Formula; Symmetry; Case; Functional; Remark; Result; lab value
CsNi(CN)3; C2; -; r2SCAN; -; formation enthalpy -0.05 eV per atom; -
Hf2IBr3; Cm, no. 8; -; r2SCAN+rVV10; -; "theoretical density 7.41 g/cm^3; decomposition energy ΔEd (compound minus competing phases) 62 meV per atom; atomization energy per atom 4.40 eV per atom"; -
MgZnIn4O8; F-43m; -3% biaxial strain in the (001) plane, other dimensions held; revPBE+D3(BJ); -; calculated min. direct gap 1.760 eV; -
Cu2InAlO4; C2/m, no. 12; +0.5% biaxial strain in the (001) plane; HSE06; -; calculated min. direct gap 2.602 eV; -
CoGa3; P42/mnm, no. 136; -; PBE; -; mean atomic volume 15.9 Å³/atom; volume 15.60 Å³/atom (diffraction)
Na2TaSbO6; P21/c, no. 14; element: Sb; r2SCAN, harmonic; -; "lowest zone-centre optical mode frequency calculated with r2SCAN (negative if imaginary) 94 cm^-1; r2SCAN wavenumber of the highest optical mode at Γ excluding the non-analytical term 900 cm^-1; ω_min at cell-doubling q-points (r2SCAN, negative if imaginary) 70 cm^-1; r2SCAN most negative phonon frequency (0 if no imaginary modes) 0 cm^-1; highest frequency in the r²SCAN phonon dispersion 903 cm^-1; average phonon frequency ⟨ω⟩ calculated with r2SCAN 347 cm^-1"; -
Ni2Al2Si; P-3m1; -; LDA; -; formation enthalpy -0.64 eV per atom; -
MgSnS2; -; freestanding sheet, +1% uniaxial strain along a shortest lattice vector; PBE; -; electron band mass 0.29 m0; -
PtRh2O4; Pmn21, no. 31; -; r2SCAN; -; magnetic moment 0.10 μ_B/atom; -
Nd3Mn4Rh9B2; P6/mmm, no. 191; -; r2SCAN; -; "theoretical density 9.17 g/cm^3; decomposition energy ΔEd (compound minus competing phases) 12 meV per atom; DOS at EF 0.44 per eV per atom"; -
BeTi3N4; R3m, no. 160; -; r2SCAN; -; mean atomic volume 9.2 Å³/atom; -
hexagonal dilithium peroxide; -; -; r2SCAN+rVV10; -; "theoretical density 2.42 g/cm^3; decomposition energy ΔEd (compound minus competing phases) -45 meV per atom; atomization energy per atom 3.80 eV per atom"; density 2.36 g/cm³ (given as specific gravity)
β-sodium azide; -; -; PBE; -; "shear modulus G 7 GPa; Young's modulus (Y) 19 GPa"; -
KMn2AsTe; I4mm, no. 107; -; r2SCAN; -; mean atomic volume 26.7 Å³/atom; -
KTaO3; Pm-3m; +2.4% biaxial strain in the (001) plane; PBEsol; without LO-TO splitting; maximum zone-center phonon frequency (no LO-TO splitting) 533 cm^-1; unstrained KTaO3 (Pm-3m): highest zone-centre phonon 546 cm⁻¹ (single crystal, 300 K, hyper-Raman scattering)
tetragonal CsPb2Br5; -; -; the RPA on formation and cohesion (on PBEsol's orbitals); -; "RPA energy of formation ΔEf -1.32 eV per atom; RPA cohesive energy 2.74 eV per atom"; -
NbW2; I4/mmm, no. 139; -; PBEsol; -; "a-axis lattice constant 3.184 Å; c lattice constant 9.598 Å; theoretical density 15.72 g/cm^3; avg. NN distance rNN 2.744 Å"; -
Ca2LaF7; I4/mmm, no. 139; -; r2SCAN; -; formation enthalpy -4.30 eV per atom; -
Cs2Zn3N2S; Cm, no. 8; -; r2SCAN; -; formation enthalpy -0.36 eV per atom; -
Ba2OTe; P4/nmm, no. 129; gap: HSE06, wavelength: 589, thickness: 500; r2SCAN with spin-orbit coupling, by independent particles and with the shift to HSE06's gap, at long wavelengths; -; "index of refraction n(λ → ∞) at the independent-particle level with spin-orbit effects 2.21; zero-frequency IPA birefringence including spin–orbit interaction 0.055"; -
IrCuAl; F-43m, no. 216; -; PBEsol; -; formation enthalpy 0.05 eV per atom; -
caesium hexafluorohafnate; P-3m1, no. 164; -; PBE0; -; magnetic moment 0.00 μ_B/atom; -
ScGaAlInO6; R3, no. 146; +1.5% uniaxial strain along [0001]; HSE06; -; calculated min. direct gap 5.026 eV; -
SnSiS2Se2; C2; -; PBEsol; -; static εr 10.1; -